r2SCAN+SOC predicts that Sr<sub>2</sub>SnS<sub>4</sub> (space group Ama2) has a magnitude of the valence-band spin splitting of 0.00 meV and a spin splitting Δ<sub>CB</sub> of 0.00 meV.
hybrid DFT (HSE06) gives NiTlTe (space group C2/m) a mean density of states in a window of roughly ±0.2 eV centred on E<sub>F</sub> of 0.229 states/eV per atom.
r2SCAN+U predicts that SrW<sub>2</sub>O<sub>6</sub> (space group C2/m) has a Λ<sub>50</sub> (r2SCAN+U phonon BTE, 300 K) of 22.4 nm and a 4-phonon to total scattering rate ratio τ<sub>4ph</sub>⁻¹/τ<sub>tot</sub>⁻¹ for heat-carrying modes (phonon BTE, r2SCAN+U, 300 K) of 6.2 %.
r2SCAN+rVV10 gives C<sub>5</sub>H<sub>6</sub>O<sub>4</sub>Zn (space group P2/c) an incompressibility of 20 GPa.
r2SCAN+SOC predicts that free carriers (electrons) in RbSb<sub>2</sub>Se<sub>4</sub> (space group P-1) (remark: The undoped crystal's own electrons and holes change the coefficient by 10 μV/K or more up to 10¹⁸ per cm³ at 900 K, and the second set's often at heavier doping and lower temperature too. Those values hang on the gap, and on giving electrons and holes the same relaxation time. r2SCAN usually makes a gap too narrow. HSE06 gives these bands a gap of 1.56 eV) has a thermoelectric power at 300 K and a carrier density of 1e+18 cm⁻³ of -545 uV/K, a thermoelectric power at 300 K and a carrier density of 1e+19 cm⁻³ of -348 uV/K, a thermoelectric power at 300 K and a carrier density of 1e+20 cm⁻³ of -162 uV/K and a thermoelectric power at 300 K and a carrier density of 1e+21 cm⁻³ of -48 uV/K.
DFT (r2SCAN) predicts that Zr<sub>3</sub>Cu<sub>3</sub>Al<sub>2</sub> (space group P6<sub>3</sub>/mcm) has a N(E<sub>F</sub>) of 0.72 per eV per atom.
DFT (PBEsol) gives CoNi2Si6 (space group Cmcm) a crystal density of 5.01 g/cm3, an energy relative to competing phases of -13 meV atom⁻¹ and a density of states at the Fermi energy of 0.14 per eV per atom.
hybrid DFT (HSE06) gives Ca3AlO (space group Pm-3m) a mean density of states in a window of roughly ±0.4 eV centred on E<sub>F</sub> of 0.408 states/eV per atom.
DFT (r2SCAN) gives Zr2CS (space group R-3m) a crystal density of 6.01 g/cm3, an energy relative to competing phases of 70 meV atom⁻¹, a cohesion energy of 6.97 eV per atom and a density of states at the Fermi energy of 0.32 per eV per atom. Measurements on Zr2CS (P63/mmc) find a density of 6.2 g/cm³ (theoretical density from lattice parameters).
DFT (r2SCAN) gives Zr<sub>6</sub>MoPd (space group I4/mmm) a bare intraband plasma frequency ħω_p of 3.70 eV, a lowest unscreened intraband plasma energy over electric-field directions of 3.02 eV, a lowest plasmon excitation energy of 15.79 eV, a −ε<sub>1</sub>/ε<sub>2</sub> at 633 nm of 0.16, a percentage of solar radiation absorbed by an opaque slab of 36 % and a VLT (10 nm film) of 18 %.
RPA, on RPBE's structures gives a (111)-oriented NbSi surface (space group Cmcm) (sites: 1) a hydrogen adsorption energy in the random phase approximation of 0.09 eV, a nitrogen adsorption energy in the random phase approximation of -0.24 eV and an E<sub>ads</sub>(H) − E<sub>ads</sub>(N) (RPA) of 0.33 eV.
r2SCAN+SOC gives holes in M-Nb2O5 (space group I4/mmm) (remark: The holes are so heavy that they may hop rather than move in bands, which the calculation assumes) a thermoelectric power at 300 K and a carrier density of 1e+18 cm⁻³ of 753 uV/K, a thermoelectric power at 300 K and a carrier density of 1e+19 cm⁻³ of 555 uV/K, a thermoelectric power at 300 K and a carrier density of 1e+20 cm⁻³ of 358 uV/K and a thermoelectric power at 300 K and a carrier density of 1e+21 cm⁻³ of 168 uV/K.
r2SCAN+rVV10 predicts that Mo<sub>2</sub>C (010) [Pbcn]/Cs<sub>2</sub>P<sub>3</sub> (001) [Fmmm] has a d<sub>min</sub> (film–substrate) of 3.37 Å and an interface dipole barrier of 2.94 eV.
hybrid DFT (HSE06) predicts that CaCu (space group Cmcm) has a lowest optical-branch frequency at the BZ center (negative for an imaginary mode) of 111.9 1/cm.
DFT (r2SCAN) predicts that LaPdGaAl (space group R3m) has an in-plane ρλ product of 13.18 10⁻¹⁶ Ω m² and a c-axis resistivity–mean free path product of 34.03 10⁻¹⁶ Ω m².
hybrid DFT (HSE06) gives C<sub>4</sub>H<sub>7</sub>BrINTe<sub>2</sub> (space group Cc) (at 3 gigapascals) a distance from I to its farthest first-shell neighbor of 3.135 Å and a ΔV/V<sub>0</sub> of -23.25 %.
r2SCAN+rVV10 predicts that RhPS (space group R3) has a formation energy of -0.88 eV per atom.
DFT (r2SCAN) predicts that a (0001)-oriented ScAuAl<sub>4</sub>Ge<sub>2</sub> surface (space group R-3m) (half a layer of Sc termination above Ge) has a vacuum work function of 2.52 eV.
r2SCAN+rVV10 gives C<sub>30</sub>H<sub>38</sub>N<sub>6</sub>O<sub>2</sub> (space group P-1) a hole effective mass at 17° from the normal to the bc plane of 0.97 m_e, an effective hole mass at 22 degrees from the direction perpendicular to the a–c plane of 11 m_e and an effective mass of holes at 17° to the c-axis of 24 m_e.
DFT (r2SCAN) predicts that Te migration by the vacancy mechanism in SiC (4H, on Si's site, paired with a vacancy of Si, charge +1, unpaired electrons: 1) (remark: this method missed its lab check) has a migration energy within the (0 0 1) plane of 5.63 eV.
DFT (r2SCAN) gives Ir-193 Mossbauer data on Ti<sub>2</sub>IrPd<sub>2</sub>PtAl<sub>2</sub> (space group P-4m2) an Ir isomer shift relative to Ir metal of 1.15 mm/s.
DFT (r2SCAN) gives RhIrZnAl (space group F-43m) (remark: metallic, and in good metals electrons carry most of the heat) a carrier thermal conductivity at 300 K according to the Wiedemann–Franz law of 260 W m⁻¹ K⁻¹, a bulk-to-shear modulus ratio of 1.97, a speed of sound (longitudinal) of 5.61 km/s, a transverse sound velocity of 3.09 km/s, a mean acoustic wave velocity of 3.44 km/s, a θ<sub>D</sub> of 432 K and a minimum lattice thermal conductivity of 1.2 W m⁻¹ K⁻¹.
DFT (r2SCAN) predicts that Y<sub>2</sub>VB<sub>6</sub> (space group P6/mmm) has an ε″ (interband, 0.5 eV) of 11, an ε″ (interband, 0.75 eV) of 14, an ε″ (interband, 1 eV) of 14, an ε″ (interband, 1.25 eV) of 18, an ε″ (interband, 1.5 eV) of 22 and an ε″ (interband, 2 eV) of 18.
DFT (r2SCAN) predicts that monoclinic GaAlO<sub>3</sub> (space group C2/m) has a formation energy of -2.67 eV per atom.
r2SCAN shifted to the HSE06 gap predicts that Ca4NH5 (space group Immm) has a refractive index for 589 nm light polarised parallel to the a-axis of 2.07, a refractive index at 589 nm for light polarized along b of 2.02 and a n<sub>c</sub>(589 nm) of 2.05.
r2SCAN+rVV10 gives SrCl<sub>2</sub> (111) [Fm-3m]/LaBO<sub>3</sub> (100) [Pnma] an ideal work of separation (W<sub>sep</sub>) of 0.882 J m-2, a d<sub>min</sub> (film–substrate) of 2.73 Å and an interface dipole barrier of 1.98 eV.
r2SCAN+rVV10 with HSE06 band edges gives a N vacancy defect in CdC<sub>4</sub>N<sub>2</sub>H<sub>4</sub>Cl<sub>2</sub> (space group C2/m) a ZPL for capture of a valence-band hole (initial charge state -1) of 2.71 eV, a Franck-Condon shift d<sub>FC</sub> for capture of a hole by a center of charge -1 of 0.60 eV, a mean phonon energy of the q → q + 1 hole-capture transition with q = -1 of 108 meV, a classical barrier height E<sub>b</sub> for nonradiative h⁺ capture at q = -1 of 1.83 eV and a vertical emission energy for radiative hole capture by the -1 state of 2.10 eV.
DFT (r2SCAN) predicts that a (101)-oriented Li<sub>2</sub>MgGeTe<sub>4</sub> surface (space group I-4) (remark: may be polar) has a surface energy σ of 0.37 J m-2.
DFT (r2SCAN) predicts that Ru3AlGe2 (space group Cmmm) has a R(450 nm) of 50 %, a R(550 nm) of 41 %, a R(633 nm) of 37 % and a R(650 nm) of 35 %.
hybrid DFT (HSE06) predicts that a W-on-Al substitution in rhombohedral perovskite LaAlO<sub>3</sub> (1/8 substitution) has a theoretical largest energy gap near the Fermi level of 3.218 eV, a theoretical occupied-unoccupied gap of 2.227 eV and a total magnetic moment per cell of 3 μ_B. When undoped LaAlO3 (R-3c) is measured, the band gap is 5.6 eV (single crystal, optical measurement).
DFT (r2SCAN) gives NdCoGe<sub>2</sub> (space group Cmcm) a N(E<sub>F</sub>) of 0.39 per eV per atom.
PBEsol+DMFT gives Mn4PdNi5 (space group Pmmm) a largest paramagnetic-state d-shell local moment at long times of 3.569 μ_B and a largest instantaneous d-shell moment m<sub>inst</sub> of 3.719 μ_B.